When Fe₄ZrHf (space group F4̄3m) is calculated with r2SCAN, the ΔE_f is -0.23 eV atom⁻¹.

When B1 yttrium mononitride is calculated with revPBE+D3, the V/N is 14.3 Å^3/atom. In the lab, YN (Fm-3m) shows a volume of 14.65 Å³/atom (diffraction).

We ran r2SCAN+rVV10 on amorphous Ge26Se74 (remark: a learned potential made the glass) and found that its average Born effective charge of Ge is 2.33 e and its average Born effective charge of Se is -0.82 e.

We ran MACE-MPA-0 (machine-learned potential) on SnZr₂Mg (space group I4/mmm) and found that its V/N is 21.7 Å^3/atom.